Calculated properties

compound  space group  system  functional  remark  result  experiment
BPd2RhSr  P4/mmm, #123  -  DFT-r2SCAN  -  Sr 4d contribution to N(EF) in states per eV per Sr atom 0.065; Rh 4d contribution to N(EF) in states per eV per Rh atom 0.14; Pd 4d contribution to N(EF) in states per eV per Pd atom 0.15; B 2p contribution to N(EF) in states per eV per B atom 0.26  -
FeLiSi2  Fm-3m, #225  -  DFT-r2SCAN  -  B0 154 GPa  -
C12H12CrO6  R3  at 0.5 GPa  HSE06+D3(BJ)  -  V/N 10 A^3/atom  C12H12CrO6 (R3) at ambient pressure: volume 10.30 Å³/atom (293 K, diffraction)
ScSe  P-6m2, #187  -  DFT-PBEsol  -  bulk resistivity at room temperature 51 uOhm cm  -
HoKO12P4  C2/c, #15  -  DFT-r2SCAN  -  hole band mass in a direction inclined at 4° to [001] 3.6 m_0; mh at 4° to the (100) plane normal 28 m_0  -
YOs2Si2  I4/mmm  (100) surface, 6.2 Å film  vdW-DF3-opt1  -  density of states within about 0.2 eV of the Fermi energy 0.774 states/eV per atom  -
h-BN  P63/mmc  Mg on B's site next to interstitial H  DFT-HSE06  -  metastable trap level Et − Ev (0/−) 5.11 eV; metastable trap depth Ec − Et (0/−) 0.44 eV; metastable trap level Et − Ev (−/2−) 4.77 eV; metastable trap depth Ec − Et (−/2−) 0.78 eV  -
AlCuNiTi  -  slab model of the (110) surface, thickness ≈ 8 Å  HSEsol  -  vacuum work function 4.4 eV  -
AuFeZr4  P4/mcc, #124  -  r2SCAN + spin-orbit coupling  -  Fe orbital magnetic moment (spin quantization axis along c) 0.020 Bohr magnetons  -
tetragonal LaOBr(001)/cubic Ir(100) stack  -  -  r2SCAN+rVV10  an idealized interface; this method failed its lab check  frozen-ion A/C of the interface -1.7 m²/F; interface contribution to EOT (frozen ions) -0.6 Å  -
CoPd2Pt  P4/mmm, #123  -  DFT-r2SCAN  -  per-atom electron population of the occupied Co(3d) states 7.6; band center ε_3d − EF of occupied Co states -2.76 eV; per-atom electron population of the occupied Pd(4d) states 9.3; band center ε_4d − EF of occupied Pd states -3.11 eV; per-atom electron population of the occupied Pt(5d) states 9.0; band center ε_5d − EF of occupied Pt states -2.91 eV  -
CsBi2Cl7  Cmmm  -  r2SCAN shifted to the HSE06 gap + spin-orbit coupling  -  theoretical onset–gap separation (E_onset − E_gap) 0.09 eV; photon energy at which the direct absorption coefficient reaches 10 μm⁻¹ 2.31 eV; direct optical absorption coefficient α at λ = 589 nm 0.00 per μm; theoretical maximum power conversion efficiency of a 0.5 μm thick solar cell from direct absorption 19.2 %  -